Calculated properties

Formula & Symmetry & Case & Functional & Remark & Theoretical optical gap [eV] & measured \\
\hline
cubic LiI & - & geometry optimized at the r²SCAN+rVV10 level & r2SCAN+rVV10 with independent particles and HSE06's gap, where absorption reaches 1 per μm & by direct transitions alone, 0.11 eV above the indirect gap & 5.41 & band gap = 6.0 eV \\
spinel CoCr$_2$O$_4$ & Fd$\bar{3}$m & r2SCAN+U relaxed structure & r2SCAN+U with independent particles and HSE06's gap, where absorption reaches 1 per μm & - & 3.91 & band gap = 2.5 eV (single crystal, 10 K, optical conductivity onset from reflectivity) \\